Calculated properties

Formula	Symmetry	Case	Functional	Result	experiment
YHTe	No. 187	temperature: 300, bands: hse06, carriers: holes, doping: 19	AMSET (r2SCAN's bands fitted to HSE06's, with spin-orbit coupling)	S (AMSET, p = 10¹⁹ cm⁻³, T = 300 K) 145 μV K⁻¹; p-type PF_max (AMSET, 300 K) 9.5 μW/(cm K²); dimensionless figure of merit at room temperature, optimized over hole concentration, for an assumed phonon thermal conductivity 0.22	-
Ba9Mn2O9	No. 139	-	r2SCAN	energy by which FM order is favored over the best competing order -98.2 meV per magnetic atom	-
Bi2S2BrCl	Pmm2	-	vdW-DF3-opt2	magnetic moment per atom 0.00 μ_B/atom	-
β-MoB	Cmcm	-	PBEsol	mean atomic volume 10.2 Å^3/atom	MoB (I41/amd): volume = 10.23 Å³/atom (diffraction)
Sr3BrF5	No. 63	-	PBE	mean atomic volume 18.2 Å^3/atom	-
K2VMo5S6	No. 6	-	PBE	magnetic moment per atom 0.00 μ_B/atom	-
zinc-blende Si0.5Ge0.5	No. 216	biaxially strained by -2.4% in the (001) plane, cell otherwise fixed	PBEsol	average nearest-neighbor distance 2.368 Å; distance from silicon to the closest atom in its first coordination shell 2.368 Å; longest Si bond length in the first coordination shell 2.368 Å	-
PbSn2GeTe4	No. 160	temperature: 300	PET-OMAD, anharmonic (SCPH), static frequency at 300 K (on a structure that the potential relaxed and DFT didn't)	static-limit frequency of the softest q = 0 optical phonon at room temperature from SCPH with a machine-learned force field 42 cm⁻¹	-
CuGe2P2	No. 141	-	PBEsol, quasi-harmonic to first order	mean linear thermal expansivity at room temperature calculated with the PBEsol functional 5.3 10⁻⁶/K; average linear thermal expansion coefficient from 300 to 1000 K calculated with PBEsol 6.3 10⁻⁶/K; PBEsol Grüneisen parameter γ at room temperature 0.70; PBEsol temperature derivative of pressure at constant volume at room temperature 1.35 MPa/K	-
Rb3Ta2NbO9	No. 164	same cell size and shape as K3Ta2NbO9	PBE	calculated E_g^dir 2.070 eV	-
ordered In0.5Al0.5Sb0.5As0.5	No. 25	-	GW (G0W0@PBEsol)	calculated E_g^dir 0.625 eV	-
In5Al2P2As5	No. 160	under uniaxial strain of -1% in the [0001] direction	PBEsol	mean atomic volume 25.7 Å^3/atom	-